Calculated properties

cubic KMnCrF₆ (F4̄3m); DFT (PBE); density 3.25 g/cm³; energy above competing phases -10 meV/atom; cohesive energy 4.39 eV/atom; vs lab value: KMnCrF6 (tetragonal): density = 3.377 g/cm³ (X-ray density)
tetragonal TaRhCo₂ (P4/mmm); SevenNet-l3i5 (machine-learned potential) (remark: without LO-TO splitting); highest zone-center phonon 227 cm⁻¹
trigonal BaBe₂As₂ (P3̄m1); r2SCAN meta-GGA; density 4.90 g/cm³; cohesive energy 3.74 eV/atom
triclinic NiMn₂Cr₂O₈ (P1̄); r2SCAN meta-GGA; volume 9.6 Å³ per atom
PbTi(AsO4)2 (C2/m); r2SCAN meta-GGA; density 5.26 g/cm³; energy above competing phases 6 meV/atom; cohesive energy 4.87 eV/atom
cubic MgCuBi (F4̄3m), at the lattice parameters of MgCuSn; PET-OMAD-S (machine-learned potential); lowest optical phonon at the zone centre (negative if imaginary) 166.8 cm⁻¹
tetragonal SiS2 (I-42d); DFT (PBEsol); volume 21.7 Å³ per atom; vs lab value: volume = 21.34 Å³/atom (diffraction)
tetragonal tantalum phosphide (I4₁md), at p = 8 GPa; PET-OMAD-S (machine-learned potential); volume 14.9 Å³ per atom
tetragonal lanthanum dicarbide (I4/mmm); DFT (PBE); volume 17.1 Å³ per atom; vs lab value: volume = 16.95 Å³/atom (diffraction)
trigonal Sb₂Si₂O₇ (P3̄m1); HSE06 hybrid DFT; theoretical least direct gap 4.76 eV
Ba2AlTaO6 (Fm-3m); HSE06 hybrid DFT; theoretical least direct gap 5.18 eV
monoclinic Hg₃Cd₆S₈ (C2); r2SCAN+rVV10; magnetic moment 0.00 μB per atom
rutile MgF2 (P42/mnm), +1% uniaxial strain along [001]; DFT (PBEsol); mean transverse strain -0.281 %
rhombohedral Tl₂BaTe₂ (R3̄m); HSE06 hybrid DFT; theoretical least direct gap 2.22 eV
Cd2ScSbO6 (R3); a calculation of effective masses (r2SCAN on HSE06's structure, without spin-orbit coupling); mean hole mass 4.83 mₑ; density-of-states mass of the electrons 0.31 mₑ; electron mass in the lightest direction 0.32 mₑ; electron mass in the heaviest direction 0.32 mₑ; electrons' distance to the next band at their edge 2.94 eV; density-of-states mass of the holes 14.18 mₑ
TiNi2Zr (Fm-3m); DFT-LDA; density of states within about 0.2 eV of the Fermi level 1.295 states/eV per atom; mean Fermi velocity 3.169 10⁵ m/s
monoclinic Rb₂TlAuS₂ (Cc); r2SCAN+rVV10; volume 32.7 Å³ per atom
trigonal ordered ZnS₀.₂₅Se₀.₅Te₀.₂₅ (P3m1), biaxial ε∥ = +1.6%, (0001) plane; Stillinger-Weber (force field); volume 24.1 Å³ per atom
tetragonal AlB₂N₃ (I4̄m2); WC; theoretical band gap 3.07 eV
tetragonal BaAcTe₂F₃ (P4mm); r2SCAN+rVV10; least plasma energy over polarisations 0.07 eV; share of sunlight that a flat surface absorbs 37 %; plasmonic quality −ε1/ε2 at 633 nm 5.74; reflectance at 633 nm 68 %
Na2AlBO4 (I-4); r2SCAN meta-GGA; magnetic moment 0.00 μB per atom
rhombohedral ordered K₀.₅Na₀.₅F (R3̄m), shear strain of +4.5% between the [112̄0] and [0001] directions; HSE06@PBE; theoretical smallest direct gap 8.335 eV
monoclinic Cs₅Bi₃B₂S₁₀ (P2/m); HSE06 hybrid DFT; theoretical least direct gap 2.34 eV
D022 titanium trialuminide; DFT (PBEsol); elastic Debye temperature 680.1 K; vs lab value: Debye temperature = 681 K (single crystal, 295 K, from elastic constants, ultrasonic velocities)